Calculated properties

Compound; Space group; Theory; Result; observed
Co4ScSi4Y; P4/mmm, tetragonal; r2SCAN, from the optical spectrum; plasma frequency of the conduction electrons 3.83 eV; -
zinc-blende GaSb; -; PBEsol; "Voigt–Reuss–Hill shear modulus 30.79 GPa; Hill-averaged Young's modulus 77.00 GPa; C11 80.83 GPa; C12 36.77 GPa; C44 38.53 GPa; Hill-averaged Poisson ratio 0.251"; shear modulus 34.2 GPa (isotropic average of measured elastic constants), Young's modulus 76 GPa (cubic, 298 K), C11 88.5 GPa (single crystal, 298 K, adiabatic), C12 40.33 GPa (single crystal, 293 K, ultrasonic), C44 43.3 GPa (cubic, 298 K), Poisson's ratio 0.31 (zincblende)